Calculated properties

Within GGA-PBEsol, SiRuGe (space group P4/nmm) is found to have a lowest optical phonon at the zone centre (negative if imaginary) of 116.3 cm⁻¹, a resistivity from phonons at 300 K (in the basal plane) of 37.02 μΩ cm, a resistivity from phonons at 300 K (along c) of 21.71 μΩ cm, an electron-phonon coupling constant λ of 0.305 and an electrons' mean free path at 300 K of 9.483 nm.
Gd2RuPd (space group Amm2, #38) was studied in r²SCAN, where its largest atomic moment equals 7.10 μB, its magnetisation equals 0.00 T, its size of the spin polarisation at Fermi level equals 0.0 % and its lead of parallel spins over the best other order equals -5 meV per magnetic atom.
Within GGA-PBEsol, LaAuGe (space group P63mc) (at 0.5 GPa) is found to have a volume of 22.8 Å³ per atom. When LaAuGe (P63mc) at ambient pressure is measured, the volume is 23.45 Å³/atom (diffraction).
Within GGA-PBEsol, ScMg2NbC (space group P3m1, #156) is found to have a resistivity at 300 K of a square wire 8 nm wide of 32.1 μΩ cm.